CaPb2SnTe4 (P4/mmm) (+1.2% biaxial strain in the (001) plane) was studied in DFT (r2SCAN), where its lowest optical-branch frequency at the BZ center (negative for an imaginary mode) equals -55.15 cm⁻¹.
Ta2 Zr3 (Fmmm) was studied in DFT (r2SCAN), where its lowest optical-branch frequency at the BZ center (negative for an imaginary mode) equals 18.14 cm⁻¹.
Within hybrid DFT (HSE06), In3BN2P2 (P-4m2) (-1.5% biaxial strain in the (001) plane) is found to have a lowest optical-branch frequency at the BZ center (negative for an imaginary mode) of 73.51 cm⁻¹.
Within PET-OMat-S (machine-learned potential), CaLaPd2As2 (P-3m1) (+3.6% uniaxial strain along [11-20]) is found to have a lowest optical-branch frequency at the BZ center (negative for an imaginary mode) of 60.12 cm⁻¹.
Within DFT (PBEsol), C5 Zr4 (I4/m) (on the lattice of Ti4C5) is found to have a lowest optical-branch frequency at the BZ center (negative for an imaginary mode) of -204.6 cm⁻¹.
ordered InSe<sub>2.5</sub>S<sub>0.5</sub> (P1) (+2% uniaxial strain along [001]) was studied in DFT-LDA, where its lowest optical-branch frequency at the BZ center (negative for an imaginary mode) equals 33.26 cm⁻¹.
Within DFT (PBEsol), C2 O6 Sr1 Zn1 (R-3) (-0.75% biaxial strain in the (10-10) plane) is found to have a lowest optical-branch frequency at the BZ center (negative for an imaginary mode) of 77.19 cm⁻¹, a direction-averaged optical dielectric constant of 3.065 and a mean long-wavelength refractive index of 1.751.
Within DFT (PBEsol), KNaLiVS4 (I-4) (on the lattice of KNaLiVSe4) is found to have a lowest optical-branch frequency at the BZ center (negative for an imaginary mode) of 68.40 cm⁻¹, a direction-averaged optical dielectric constant of 4.539 and a mean long-wavelength refractive index of 2.130.
Within vdW-DF-cx, Ag1 Br1 I3 Na3 (Pm-3m) is found to have a lowest optical-branch frequency at the BZ center (negative for an imaginary mode) of 29.81 cm⁻¹.
Within r2SCAN+rVV10, Ni2 Te1 (Cmcm) (+1.5% biaxial strain in the (010) plane, other dimensions held) is found to have a lowest optical-branch frequency at the BZ center (negative for an imaginary mode) of 77.12 cm⁻¹.
Fe3 Ge2 Sn1 (P6/mmm) was studied in hybrid DFT (HSE06), where its lowest optical-branch frequency at the BZ center (negative for an imaginary mode) equals 57.57 cm⁻¹.
Within DFT (PBEsol), ordered Ga<sub>0.5</sub>Al<sub>0.5</sub>BN<sub>2</sub> (Amm2) (-0.75% biaxial strain in the (001) plane) is found to have a lowest optical-branch frequency at the BZ center (negative for an imaginary mode) of 194.7 cm⁻¹.
Within PET-OMAD-S (machine-learned potential), ordered In<sub>0.8</sub>Al<sub>0.2</sub>P<sub>0.8</sub>As<sub>0.2</sub> (Imm2) (+1.5% biaxial strain in the (010) plane) is found to have a lowest optical-branch frequency at the BZ center (negative for an imaginary mode) of 49.87 cm⁻¹.
alpha-VIr (+2.4% uniaxial strain along [010]) was studied in PET-OMat-S (machine-learned potential), where its lowest optical-branch frequency at the BZ center (negative for an imaginary mode) equals 103.1 cm⁻¹.
Ga2AlP2Sb (Imm2) was studied in MACE-MPA-0 (machine-learned potential), where its lowest optical-branch frequency at the BZ center (negative for an imaginary mode) equals 79.76 cm⁻¹.
Within DFT (PBEsol), zircon-type LuPO4 (I41/amd) is found to have a lowest optical-branch frequency at the BZ center (negative for an imaginary mode) of 114.4 cm⁻¹, an average lattice thermal conductivity at 300 K of 14.40 W/(m·K), a lattice thermal conductivity κ<sub>⊥</sub> (normal to c) at 300 K of 13.14 W/(m·K), a κ<sub>ph</sub> ∥ c at 300 K of 16.92 W/(m·K) and a lattice thermal conductivity (κ<sub>xx</sub> + κ<sub>yy</sub> + κ<sub>zz</sub>)/3 at 300 K with one isotope per element of 14.42 W/(m·K). As measured, LuPO4 (I41/amd) has a thermal conductivity of 11.97 W/(m K) (polycrystal, 98% dense, 293 K, from thermal diffusivity and specific heat).
Within hybrid DFT (HSE06), Cs5AgCl4 (I4/mmm) (+1.6% uniaxial strain along [001], other dimensions held) is found to have a lowest optical-branch frequency at the BZ center (negative for an imaginary mode) of 16.92 cm⁻¹.
ordered YTa<sub>0.5</sub>Nb<sub>0.5</sub>O<sub>4</sub> (P2) was studied in MACE-MPA-0+D3(BJ) (machine-learned potential), where its lowest optical-branch frequency at the BZ center (negative for an imaginary mode) equals 122.0 cm⁻¹.
Te1 Zn1 (P6<sub>4</sub>22) (+4.5% shear strain between [0001] and [1-100]) was studied in PET-OMAD-S (machine-learned potential), where its lowest optical-branch frequency at the BZ center (negative for an imaginary mode) equals 46.12 cm⁻¹.
Within DFT (PBEsol), rhombohedral Al<sub>4</sub>C<sub>3</sub> (-0.5% uniaxial strain along [1-100]) is found to have a lowest optical-branch frequency at the BZ center (negative for an imaginary mode) of 167.0 cm⁻¹, an average lattice thermal conductivity at 300 K of 26.12 W/(m·K), a lattice thermal conductivity κ<sub>⊥</sub> (normal to c) at 300 K of 27.18 W/(m·K), a κ<sub>ph</sub> ∥ c at 300 K of 23.99 W/(m·K) and a lattice thermal conductivity (κ<sub>xx</sub> + κ<sub>yy</sub> + κ<sub>zz</sub>)/3 at 300 K with one isotope per element of 26.16 W/(m·K).
Lu1 Na1 O2 (P6<sub>3</sub>/mmc) (+2% uniaxial strain along [1-100], other dimensions held) was studied in DFT (PBEsol), where its lowest optical-branch frequency at the BZ center (negative for an imaginary mode) equals 28.61 cm⁻¹, its direction-averaged optical dielectric constant equals 3.730 and its mean long-wavelength refractive index equals 1.931.
Ba1 Ni2 P2 (I4/mmm) (+3.6% biaxial strain in the (001) plane, other dimensions held) was studied in DFT (PBEsol), where its lowest optical-branch frequency at the BZ center (negative for an imaginary mode) equals 62.33 cm⁻¹.
Within PET-OMAD-S (machine-learned potential), C1 Si1 Zr2 (P6<sub>3</sub>/mmc) is found to have a lowest optical-branch frequency at the BZ center (negative for an imaginary mode) of 84.01 cm⁻¹.
Within DFT (r2SCAN), Ag1 Bi1 Pb1 (P6<sub>3</sub>mc) is found to have a lowest optical-branch frequency at the BZ center (negative for an imaginary mode) of 28.24 cm⁻¹.